According to r2SCAN+U, the Mg4Mn5Te3O18 (1-10) surface (P-1, no. 2) has a surface energy of 1.08 J/m^2.
According to DFT-HSE06, YGaN2 (Pna21) has a theoretical band gap of 3.61 eV.
According to DFT-r2SCAN, CaTi2SnO6 (Amm2, no. 38) (remark: signs depend on the cell's orientation) has a linear electrooptic coefficient r51 (ionic term) of -7.48 pm/V, a linear electrooptic coefficient r42 (ionic term) of -7.25 pm/V, a linear electrooptic coefficient r13 (ionic term) of -2.94 pm/V, a linear electrooptic coefficient r23 (ionic term) of -2.66 pm/V and a linear electrooptic coefficient r33 (ionic term) of -0.94 pm/V.
At the DFT-HSE06 level, the (011) surface of Gd3MoO7 (P212121) (ending in half a plane of O over 2 O, O, 3 O, 2 Gd, Gd2Mo2, 2 Gd, 3 O, O, 2 O, 2 O and O, from the bulk band edges) shows a surface electron affinity (EA) of 3.33 eV.
According to r2SCAN+SOC, a neutral In-on-Pd antisite (site 1 of 6) in Pd15AuIn4 (P4/mmm, no. 123) (40-atom cell) (remark: doubtful) has an electronic density of states near the Fermi level (within about 0.4 eV) of 0.654 states/eV per atom.
According to DFT-r2SCAN, BaPd4Ag2 (I4/mmm, no. 139) has a (ρλ)_max (worst transport axis) of 23.9 ×10⁻¹⁶ Ω m².
At the DFT-r2SCAN level, Ca3UO6 (R-3, no. 148) (at 300 K) shows a κ_lat (a axis) of 6.3 W/m·K, a LTC along the b-axis of 6.3 W/m·K and a κ_lat (c axis) of 6.0 W/m·K.
According to DFT-r2SCAN, Li2GeTeO6 (R3) has an elastic constant C15 of 5.7 GPa.
According to PET-OMat-S (machine-learned potential), Se at the P position in Zr5P2S4 (R-3m, no. 166) (1 in 6) (remark: doubtful: it includes the strain energy of another functional's geometry) has a substitution energy E_sub of 0.51 eV.
According to DFT-HSE06, TaNbW4Mo10 (P4/mmm, no. 123) has a V/N of 15.8 Å3/atom.
According to DFT-r2SCAN, B at the Si position in CdSiP2 chalcopyrite (6.25% B) has a lattice constant a of 5.681 angstrom, a length of lattice vector c of 10.40 angstrom, a ⟨d_NN⟩ (dopant site, 4-fold coordination) of 2.027 angstrom and a relative variation of the volume per atom of -1.252 %.
At the MACE-MPA-0 (machine-learned potential) level, NbMoW5 (Cm) shows a ΔH_f of -0.05 eV per atom.
According to DFT-r2SCAN, BaIn2TeSe3 (C2, no. 5) (-3% biaxial strain in the (100) plane) has a theoretical band gap of 1.93 eV.
At the DFT-r2SCAN level, MgLu3O (Pm-3m) (+2% biaxial strain in the (111) plane) shows a lattice constant a of 4.736 angstrom, a ρ_calc of 8.839 g/cm3, a mean nearest-neighbour distance of 2.558 angstrom, a shortest center-to-vertex distance in the Lu coordination polyhedron of 2.368 angstrom, a first-shell Lu bond distance (max.) of 2.368 angstrom and a strain perpendicular to the (111) plane of -0.880 %.
At the HSE06+SOC level, the KMnCl3 (100) surface (P4/mbm, no. 127) (3.4 Å film) (remark: not the ground state) shows a magnetization M of 1.00 Bohr magnetons per atom.
According to DFT-r2SCAN, the 121Sb Mössbauer spectrum of Li3Mg2SbS6 (C2/m) has an isomer shift (IS) at the Sb site relative to InSb of 3.10 mm/s, a quadrupolar coupling constant at the Sb nucleus of -0.34 mm/s, a main component V_zz of the EFG tensor at Sb of 0.78 ×10²¹ V/m² and an antimony electric field gradient (EFG) asymmetry parameter of 0.27.
At the r2SCAN+rVV10 level, CsKZn2Sb2 (P-3m1, no. 164) shows an effective mass of electrons in the (001) plane of 0.39 m₀ and an electron effective mass m_e* along the c direction of 0.72 m₀.
According to DFT-r2SCAN, anticotunnite Li2S (-1.5% biaxial strain in the (100) plane) has a V/N of 14.0 Å3/atom. Experimentally, unstrained Li2S (Fm-3m) has a volume of 15.62 Å³/atom (diffraction).
According to DFT-r2SCAN, Sc3PtN (Pm-3m, no. 221) has a Fermi-level DOS projected onto Sc 3d orbitals (per eV per Sc atom) of 0.64, a Fermi-level DOS projected onto Pt 5d orbitals (per eV per Pt atom) of 0.23 and a Fermi-level DOS projected onto N 2p orbitals (per eV per N atom) of 0.025.
At the HSE06 with spin–orbit coupling level, valence-band holes in MgBe2N2 (P-3m1, no. 164) shows a largest ratio of power factor to scattering time at room temperature of 11 ×10¹⁰ W/(m K² s), a largest ratio of power factor to scattering time at 600 K of 33 ×10¹⁰ W/(m K² s) and a largest ratio of power factor to scattering time at 900 K of 61 ×10¹⁰ W/(m K² s).
At the r2SCAN with HSE06 band edges level, an O interstitial in SnGe3O8 (Immm, no. 71) (in the growth that favours it most) shows a midgap formation energy of 4.23 eV.
At the DFT (LDA) level, La2SnH (P4/nmm, no. 129) shows a ρ_calc of 6.83 g/cm3, a decomposition energy ΔE_d (compound minus competing phases) of 6 meV per atom and an electronic DOS g(E_F) of 0.99 per eV per atom.
At the DD-RSH-CAM level, Mo on As's site in TiAs2O7 (C2/c) shows a donor level (+/0) above E_v of 4.52 eV and a donor level (+/0) below E_c of 1.92 eV.
According to r2SCAN+rVV10 with HSE06 band edges, Ar(110)/CaSnF6(11-20), lattice match 2 has a valence band offset of the film with respect to the substrate of 0.425 eV and a conduction band offset of the film with respect to the substrate of 2.87 eV.